First-principles data

We ran HSE06+SOC on CdSe0.8125Te0.1875/GaAs0.1875Sb0.8125, pseudomorphic on GaSb(110) and found that its valence band lineup (CdSe0.8125Te0.1875 measured from GaAs0.1875Sb0.8125) is -1.134 eV, its theoretical energy gap of CdSe0.8125Te0.1875 is 1.202 eV and its theoretical energy gap of GaAs0.1875Sb0.8125 is 0.312 eV. When Mg7 Y3 [C2/m, #12] is calculated with r2SCAN meta-GGA, the spectral extent of optical hyperbolicity is 0.00 eV and the mean imaginary dielectric constant ε₂ due to interband transitions at wavelengths of 800 to 2500 nm is 37. We ran r2SCAN+rVV10 on the (11-20) Cr1 Ru3 surface [P-6m2, #187] (8.0-Å-thick slab) and found that its N(E) within ~0.2 eV of E_F is 1.045 states/eV per atom. We ran r2SCAN with HSE06 band edges on a cadmium vacancy (VCd) in ordered Hg0.5Cd0.5O [R-3m, #166] (host decomposition products as atomic reservoirs) (remark: further charges may be stable) and found that its formation energy at the VBM for charge state 0 is 4.96 eV and its formation energy at the VBM for charge state -2 is 6.54 eV. When LaIr2 [Fd-3m] is calculated with HSE06 hybrid DFT, the a-axis lattice constant is 7.669 Å. As measured, it has a = 7.694 Å (single crystal, single-crystal X-ray diffraction). We ran r2SCAN meta-GGA on La2Ni5Pt5 [Pmmm] and found that its Pt 5d orbital occupancy per atom is 9.0 and its centroid of the occupied Pt 5d PDOS (E_F = 0) is -3.65 eV. When Ca3 S2 Se1 [P-3m1, #164] (600 K) is calculated with r2SCAN meta-GGA, the κ_L ∥ a (within one 100 nm grain) is 4.0 W m-1 K-1, the intragranular κ_lat along the b axis (grain size 100 nm) is 4.0 W m-1 K-1 and the grain-interior phonon thermal conductivity parallel to c at 100 nm grain size is 3.1 W m-1 K-1. When the (10-10) As2 Cr1 Ti1 surface [P-3m1, #164] (outermost layer As, subsurface Ti) is calculated with r2SCAN meta-GGA, the direction-averaged surface stress (tensile positive) is 0.5 N/m. When ordered Hg0.25Zn0.75S [P-43m, #215] (300 K) is calculated with r2SCAN meta-GGA, the cubic force at classical thermal amplitudes (% of harmonic) is 22, the four-phonon percentage of the total scattering rate of heat-carrying phonons is 26 and the coherence contribution to lattice thermal conductivity in percent is 4. We ran r2SCAN+SOC on Hg1 Na2 S4 Th1 [P2/m, #10] and found that its spin splitting of the valence band is 0.00 meV, its α (VB spin splitting) is 0.00 eV Å, its magnitude of the conduction-band spin splitting is 0.00 meV and its spin-splitting parameter α of the conduction band is 0.00 eV Å. When Bi4 Mg1 Te7 [P-3m1, #164] is calculated with r2SCAN+rVV10 shifted to the HSE06 gap, the n(0) is 4.48, the ion-clamped dielectric constant is 20.1, the index of refraction at 589 nm is 6.47, the birefringence Δn at long wavelengths is 0.141, the optical birefringence at 589 nm is 0.170 and the direct absorption edge (α = 1 μm⁻¹) is 1.25 eV. We ran SevenNet-0 (machine-learned potential) on Si4C3Ge [Pmm2] (at 6 GPa) and found that its lowest Γ-point phonon frequency excluding acoustic modes (imaginary reported as negative) is 108.2 cm^-1. We ran r2SCAN meta-GGA on As1 Ni1 Te1 [P2_1/c, #14] and found that its Te 5s orbital occupancy per atom is 1.9, its centroid of the occupied Te 5s PDOS (E_F = 0) is -12.10 eV, its Te 5p orbital occupancy per atom is 4.1 and its centroid of the occupied Te 5p PDOS (E_F = 0) is -4.03 eV. We ran r2SCAN+U on BeMnFeO4 [Pnma] and found that its site magnetic moment (max.) is 3.92 μ_B, its net magnetization is 0.00 T and its energy advantage of parallel spin alignment over the best alternative arrangement is -121 meV per magnetic atom. We ran r2SCAN+rVV10 on amorphous Hf20.1Al15.8O64 (remark: a learned potential made the glass) and found that its density ρ is 7.321 g cm⁻³, its Young's modulus E is 157.344 GPa, its mean coordination of the cations is 5.688, its average nearest-neighbor bond length is 2.001 Å and its energy of formation is -3.524 eV per atom. When GaSb-I is calculated with r2SCAN+rVV10, harmonic, the highest zone-centre mode frequency (LO/TO splitting included) is 235 cm^-1 and the transverse optical phonon frequency at the Γ point is 227 cm^-1. Measurements on it find a zone-centre LO phonon of 7.19 THz, or 240 cm⁻¹ (cubic) and a zone-centre TO phonon of 6.92 THz (cubic).